{"formula": "cubic NaNbO3", "sg": "Pm-3m, cubic", "case": "P = 2 GPa", "xc": "v2-sregTM", "calculated smallest direct gap [eV]": 2.638, "experimental value": "NaNbO3 (Pbcm) at ambient pressure: smallest direct gap 4.45 eV (295 K, spectroscopic ellipsometry)"}
{"formula": "monoclinic Ba3Zn6Si4TeO20", "sg": "C2/m, monoclinic", "xc": "r2SCAN", "volume [Å³ per atom]": 13.2}
{"formula": "monoclinic Zn2VO4", "sg": "C2/m, monoclinic", "xc": "r2SCAN+U", "elastic constant (C11) [GPa]": 204, "elastic constant (C12) [GPa]": 49.5, "elastic constant (C13) [GPa]": 88.2, "elastic constant (C22) [GPa]": 266, "elastic constant (C23) [GPa]": 77.0, "elastic constant (C33) [GPa]": 198}
{"formula": "orthorhombic SrMgF4", "sg": "Cmc2_1, orthorhombic", "case": "point defect Al_Mg, under the most favorable growth conditions for the defect", "xc": "r2SCAN with HSE06 band edges", "formation energy with Fermi level in mid gap [eV]": -2.19}
{"formula": "orthorhombic Mg4La4BiAs3O2", "sg": "Amm2, orthorhombic", "case": "constrained to the Mg4La4BiSb3O2 lattice", "xc": "r2SCAN", "density of states within about 0.4 eV of the Fermi level [states/eV per atom]": 0.464, "shear modulus (Hill average) [GPa]": 37.27, "Young's modulus (Hill average) [GPa]": 89.32, "Poisson's ratio (Hill average)": 0.198, "longitudinal speed of sound in a polycrystal [km/s]": 4.208, "transverse speed of sound in a polycrystal [km/s]": 2.582}
{"formula": "rhombohedral K4InI5", "sg": "R-3m, rhombohedral", "xc": "r2SCAN+rVV10", "energy above hull [meV/atom]": 17, "cohesive energy [eV/atom]": 2.80, "density [g/cm³]": 3.52, "formation energy with spin-orbit coupling [eV/atom]": -1.427}
{"formula": "tetragonal GeS2", "sg": "I-42d, tetragonal", "case": "(101) slab, outermost layer half a layer of S, subsurface S and Ge, from the bulk band edges", "xc": "r2SCAN", "surface ionization energy [eV]": 6.68}
{"formula": "rock-salt ScN", "sg": "Fm-3m", "xc": "r2SCAN", "rms displacement along one axis at 298 K (Sc) [Å]": 0.056, "rms displacement along one axis at 298 K (N) [Å]": 0.061}